Computed values

Calculations on Ba2CdTe3 (Pnma) with r2SCAN meta-GGA yield a modulus of rigidity (G) of 16 GPa and an E-modulus of 42 GPa.

With r2SCAN meta-GGA, we obtain for Rb₂Zn₃(SeO₃)₄ (P2₁/c, no. 14) an E_form of -1.33 eV per atom.

Calculations on HgVAsO6 (P312) with r2SCAN meta-GGA yield a CBM effective mass of 1.10 m_e.

Calculations on γ-glycine (C2H5NO2) (P31) (at 1 GPa) with HSE06+D3 yield a theoretical bandgap energy of 6.91 eV. As measured, C2H5NO2 (P31) at ambient pressure has an optical gap of 4.86 eV (UV-vis transmission).